First-principles data

beta-CuCNS (R3m), -1% biaxial strain in the (10-10) plane; HSE06; lattice parameter c: 16.26 Å; ρ: 2.825 g/cm³; mean nearest-neighbour distance: 1.474 Å; min. C–1NN distance: 1.160 Å; d<sub>max</sub> from C to its first coordination shell: 1.160 Å; vs experiment: unstrained CuCNS (3-layer polytype, R3m): a = 3.857, c = 16.449 Å (powder X-ray diffraction); unstrained CuCNS (phase not stated): density 2843 kg/m³ (298 K)
Ge<sub>3</sub>Hf<sub>3</sub>N<sub>8</sub> (R-3m), -1.5% biaxial strain in the (11-20) plane; r²SCAN; lattice parameter c: 15.11 Å; ρ: 8.947 g/cm³; mean nearest-neighbour distance: 2.020 Å; min. Hf–1NN distance: 1.997 Å; d<sub>max</sub> from Hf to its first coordination shell: 2.148 Å; strain component in the direction normal to (11-20): 1.377 %